DFT results

CaPd<sub>2</sub>Pt<sub>3</sub> (P6/mmm) by r²SCAN -> mean ε2 over 800–2500 nm (interband only, no Drude term) 43
ScPaTe<sub>4</sub> (P2/m) by r2SCAN+rVV10 -> average Sc Bader charge 1.68 e, average Pa Bader charge 1.88 e, average Te Bader charge -0.89 e
Sc<sub>5</sub>Pd<sub>4</sub>Ge<sub>6</sub> (Immm) by r²SCAN -> volume-normalized absorption cross section of a small nanosphere in water (400–700 nm) 12 μm²/μm³, volume-normalized absorption cross section of a small nanosphere in water (700–1350 nm) 4.4 μm²/μm³
NiPdAu (P4/nmm) by r²SCAN -> ε<sub>2</sub> at 3 eV excluding the intraband (Drude) term 9.5, ε<sub>2</sub> at 5 eV excluding the intraband (Drude) term 4.9
SrPd<sub>2</sub>SnP (P4/nmm) by r²SCAN -> Sr 4d PDOS at E<sub>F</sub> (states/eV/Sr atom) 0.38, Pd 4d PDOS at E<sub>F</sub> (states/eV/Pd atom) 0.36, Sn 5s PDOS at E<sub>F</sub> (states/eV/Sn atom) 0.082, Sn 5p PDOS at E<sub>F</sub> (states/eV/Sn atom) 0.32, P 3p PDOS at E<sub>F</sub> (states/eV/P atom) 0.65
Zn<sub>2</sub>InAsO<sub>6</sub> (C2/c) by r²SCAN -> principal component of the electric field gradient at the zinc site 2.12 ×10²¹ V/m², Zn quadrupolar asymmetry parameter η<sub>Q</sub> 1, Zn NQCC (absolute value) 6.24 MHz, highest-frequency Zn NQR line 1.65 MHz, principal component of the electric field gradient at the indium site 10.7 ×10²¹ V/m², In quadrupolar asymmetry parameter η<sub>Q</sub> 0.21
Co<sub>3</sub>ZnSi<sub>2</sub> (P4/mmm) by r²SCAN -> total magnetic moment per atom 0.29 μ_B/atom
crystalline Ag<sub>3</sub>Ni–ZrO<sub>2</sub> interface by r²SCAN (remark: a learned potential made the glass; this method failed its lab check) -> effective work function 4.200 eV
wurtzite GaP (P63mc), electrons by r2SCAN+SOC -> largest ratio of power factor to scattering time at 300 K 57 ×10¹⁰ W/(m K² s), largest ratio of power factor to scattering time at 600 K 130 ×10¹⁰ W/(m K² s), largest ratio of power factor to scattering time at 900 K 200 ×10¹⁰ W/(m K² s)
Sc<sub>2</sub>TcAl (Fm-3m) by r²SCAN -> E<sub>form</sub> -0.40 eV atom⁻¹
trigonal Na2ThF6 (11-20) (P-31m), 8.4 Å thick layer by HSE12+SOC -> calculated E<sub>g</sub> 7.86 eV
CrSnO<sub>2</sub> (R-3m) by r2SCAN+U -> volume-normalized absorption cross section of a small nanosphere in water (400–700 nm) 41 μm²/μm³, volume-normalized absorption cross section of a small nanosphere in water (700–1350 nm) 0.66 μm²/μm³
Mg7Si4O14(OH)2 (C2) by r2SCANh (remark: in the model cell's axes, which needn't be the real crystal's) -> elastic constant C<sub>11</sub> 273 GPa, elastic constant C<sub>12</sub> 68.9 GPa, elastic constant C<sub>13</sub> 91.3 GPa, elastic constant C<sub>33</sub> 298 GPa, elastic constant C<sub>44</sub> 95.2 GPa, elastic constant C<sub>66</sub> 90.1 GPa
Pb<sub>3</sub>HgSe<sub>3</sub>Te (R3m) by GFN1-xTB (tight binding) -> mean atomic volume 26.2 Å³/atom
AlVO4 (P2/c) by r²SCAN -> energy above the ground-state hull 63 meV atom⁻¹, crystal binding energy relative to isolated atoms 6.07 eV atom⁻¹, density 4.32 g/cc
EuCuIn<sub>4</sub> (Cmcm) by r²SCAN -> C11 95.2 GPa, C12 30.6 GPa, C13 45.0 GPa, C22 102 GPa, C23 29.6 GPa, C33 87.4 GPa
MoCo<sub>4</sub>Al<sub>3</sub> (P4/mmm) by r2SCAN+rVV10 -> total magnetic moment per atom 0.39 μ_B/atom
GaSb<sub>4</sub>F<sub>13</sub> (I-4) by r²SCAN -> principal component of the electric field gradient at the gallium site -1.86 ×10²¹ V/m², Ga quadrupolar asymmetry parameter η<sub>Q</sub> 0.00, Ga NQCC (absolute value) 7.68 MHz, highest-frequency Ga NQR line 3.84 MHz, principal component of the electric field gradient at the antimony site -36.6 ×10²¹ V/m², Sb quadrupolar asymmetry parameter η<sub>Q</sub> 0.11
RbPuBr<sub>6</sub> (C2/m) by r2SCAN+rVV10 -> energy above the ground-state hull 80 meV atom⁻¹, crystal binding energy relative to isolated atoms 3.12 eV atom⁻¹, density 4.76 g/cc, formation energy with SOC -1.486 eV atom⁻¹
SrFe<sub>2</sub>C<sub>2</sub> (I4/mmm) by r²SCAN -> volume-normalized absorption cross section of a small nanosphere in water (400–700 nm) 21 μm²/μm³, volume-normalized absorption cross section of a small nanosphere in water (700–1350 nm) 6.3 μm²/μm³
CrPt<sub>6</sub>Sb (P4/mmm) by PBEsol -> total magnetic moment per atom 0.43 μ_B/atom
RbKSnSe<sub>3</sub> (P-1) by r2SCAN+rVV10 -> mean atomic volume 34.1 Å³/atom
Pb<sub>2</sub>CdSnSe<sub>4</sub> (P2/m) by r²SCAN (remark: without LO-TO splitting) -> top zone-centre optical mode 150 cm-1
Ba<sub>3</sub>ZnRu<sub>2</sub>O<sub>9</sub> (P-3m1) by r²SCAN -> highest lattice vibrational frequency 732 cm-1, phonon band center 298 cm-1, Debye temperature θ<sub>D</sub> from the average phonon frequency 571 K, largest gap in the vibrational density of states (VDOS) 51 cm-1, energy of zero-point lattice vibrations 55.3 meV atom⁻¹, specific heat capacity at constant volume c<sub>V</sub> (T = 298 K) 0.373 J/(g K); vs measured: Ba3ZnRu2O9 (P63/mmc): Debye temperature 390 K (polycrystal, calorimetric, heat capacity)
2H delafossite silver aluminium oxide, +3% uniaxial strain along [0001], other dimensions held by r²SCAN (remark: without LO-TO splitting) -> top zone-centre optical mode 776 cm-1; vs measured: unstrained AgAlO2 (3-layer polytype, R-3m): highest zone-centre phonon 711 cm⁻¹ (powder, Raman)
Sc<sub>4</sub>Ru<sub>7</sub>Ge<sub>6</sub> (Im-3m) by LDA -> bulk elastic modulus 192 GPa
Hf<sub>2</sub>Al<sub>3</sub>C<sub>4</sub> (P6<sub>3</sub>/mmc) by r²SCAN -> plasma frequency ω<sub>p</sub> 3.98 eV, Fermi velocity v<sub>F</sub> (rms) 8.69 ×10⁵ m/s, product of electrical resistivity ρ and carrier mean free path λ 27.0 ×10⁻¹⁶ Ω m², lowest plasma frequency ω<sub>p</sub> 0.70 eV, max. plasma freq. 4.85 eV, resistivity scaling figure of merit ρλ for the best axis 18.2 ×10⁻¹⁶ Ω m²
YAP (yttrium monoaluminate), magnesium-on-yttrium substitution, in the growth that favours it most by r2SCAN with HSE06 band edges -> formation energy (E<sub>F</sub> = E<sub>g</sub>/2) -0.21 eV
SrFeNpO<sub>5</sub> (C2/c) by r2SCAN+U -> magnetisation μ<sub>0M</sub> 0.48 T
ErZn<sub>12</sub> (I4/mmm) by r²SCAN -> relative increase in electrical resistivity with temperature at 300 K 0.35 % per K, 77 K resistivity 1.9 μΩ-cm, resistivity of a 8 nm nanowire along the most favorable of the three axes at 300 K 15 μΩ-cm, current-weighted MFP at 300 K 16 nm, Drude relaxation time at 300 K 14 fs, Wiedemann–Franz electronic thermal conductivity at 300 K 73 W m⁻¹ K⁻¹
magnesium silicon diphosphide (Pna2<sub>1</sub>), interstitial hydrogen by r2SCAN+rVV10, against HSE06's band edges -> defect donor level below the conduction band edge 0.98 eV, acceptor level above the VBM 1.55 eV, ionisation energy of the defect's deepest level with respect to the closer band edge 0.98 eV, defect formation energy of interstitial hydrogen in the +1 charge state for E<sub>F</sub> at the top of the valence band 0.20 eV
KNa<sub>2</sub>FeO<sub>3</sub> (Pnma), transition: Néel by HSE06 fit to orders, Monte Carlo -> Néel temperature from HSE06 energy mapping 70 K